Calculated properties

formula  symmetry  functional  result  expt.
Fe2Co3Ni2  C2/m  DFT-r2SCAN  magnetisation 1.88 T; spin polarisation at Fermi level -62 %  -
Ga4Eu  I4/mmm, No. 139  DFT-r2SCAN  magnetisation 0.80 T; spin polarisation at Fermi level 36 %  saturation moment per atom 1.38 μB (single crystal, in a saturating field, saturation magnetization)
RaNp2N4  Fd-3m  DFT-r2SCAN  magnetisation 0.36 T  -
BaV3O8  P-1  r2SCAN+U  magnetisation 0.073 T  -
YCaSb  I4/mmm, No. 139  r2SCAN+rVV10  magnetisation 0.084 T; spin polarisation at Fermi level -26 %  -
TiU2Tl2Se6  C2/m, No. 12  r2SCAN+rVV10  magnetisation 0.22 T; spin polarisation at Fermi level 100 %  -
vanadium(II) oxide (VO)  Pmmn, No. 59  r2SCAN+U  magnetisation 0.00 T; lead of parallel spins over the best other order -329 meV per magnetic atom  -
Ru2Ag3LiO6  C2/m, No. 12  DFT-r2SCAN  magnetisation 0.32 T; spin polarisation at Fermi level -100 %  -
InBa2F8  C2/m, No. 12  DFT-r2SCAN  magnetisation 0.070 T  -
Ni3FeB2  Fmm2, No. 42  DFT-r2SCAN  magnetisation 0.68 T; spin polarisation at Fermi level -48 %  -
SnMnMg2O6  R3, No. 146  r2SCAN+U  magnetisation 0.34 T  -
Ca2Cu3O4Br2  I4/mmm  DFT-r2SCAN  magnetisation 0.063 T  -